Crystal  Space group  Case  Functional  Result  experiment
AlAgPdHf  F4̄3m, no. 216  (110) facet, 9.1 Å film  rev-vdW-DF2  density of states within about 0.2 eV of the Fermi level 0.602 states/eV per atom  -
Ga₂CdSiP₄  I4̄2m, no. 121  temperature: 300  Boltzmann equation in PET-MAD, on a structure that the potential relaxed and DFT didn't  share of the lattice thermal conductivity that is tunnelling between modes at 300 K by the Boltzmann equation in a learned potential 0.36 %; share of the heat-carrying phonons' scattering that is by four-phonon collisions at 300 K by the Boltzmann equation in a learned potential 9.3 %; free path beyond which half of the heat is carried at 300 K by the Boltzmann equation in a learned potential 411.6 nm; lattice thermal conductivity along a at 300 K by the Boltzmann equation in a learned potential 20.59 W/(m K); lattice thermal conductivity along b at 300 K by the Boltzmann equation in a learned potential 20.59 W/(m K); lattice thermal conductivity along c at 300 K by the Boltzmann equation in a learned potential 17.25 W/(m K)  -
KPO₂NH  R3̄, no. 148  -  HSE06 hybrid DFT  theoretical least direct gap 7.17 eV; theoretical band gap with spin-orbit coupling 7.14 eV  -
TiMnPt2  P4/mmm  -  r2SCAN meta-GGA  largest atomic moment 3.65 μB; magnetisation 0.57 T; size of the spin polarisation at Fermi level 93 %; lead of parallel spins over the best other order 173 meV per magnetic atom  -
Co₃Ti₂Ge  P6₃/mmc, no. 194  -  r2SCAN meta-GGA  hydrostatic bulk modulus 168 GPa  -
Ga₄Pt₂CaBa  Amm2, no. 38  -  r2SCAN meta-GGA  formation energy -0.77 eV/atom  -
double perovskite RuNiLa₂O₆  -  -  r2SCAN+U  elastic constant (C44) 77.5 GPa; elastic constant (C55) 54.4 GPa; elastic constant (C66) 50.7 GPa; elastic constant (C15) 3.4 GPa; elastic constant (C25) -7.3 GPa; elastic constant (C35) -2.5 GPa  -
Nb₃TaNa₄N₈  R3̄m, no. 166  -  r2SCAN meta-GGA  electron density of states mass 1.2 m_e; effective density of conduction states at 300 K 3.5e+19 per cm³; distance to the next conduction band 0.00 eV; hole mass 0.41 m_e; hole density of states mass 1.5 m_e; effective density of valence states at 300 K 4.4e+19 per cm³  -
YSCl  Pmmn, no. 59  -  r2SCAN+rVV10 shifted to the HSE06 gap  onset of direct absorption at 1 per μm 4.37 eV; theoretical onset above band gap 0.46 eV; onset of direct absorption at 10 per μm 4.46 eV; direct absorption at 589 nm 0.00 per μm; efficiency of an ideal solar cell 0.5 μm thick by direct absorption 0.0 %  -
Pd3Ni7  C2/m  (100) surface, 19.1 Å film  DFT (PBEsol)  surface energy 2.31 J/m2  -
C₇H₆ClNS  P1̄, no. 2  -  r2SCAN+rVV10  elastic constant (C45) 2.3 GPa; elastic constant (C46) 1.3 GPa; elastic constant (C56) -0.7 GPa  -
beta-copper diarsenate  -  -  r2SCAN+U  Neel temperature 31 K; mean field temperature 51 K; Curie Weiss temperature -53 K; magnon bandwidth 29 meV; fastest magnon speed 17 km/s; slowest magnon speed 0.52 km/s  Cu2As2O7 (C2/c): Néel temperature = 10 K (roughly, from the magnetic susceptibility, on a single crystal)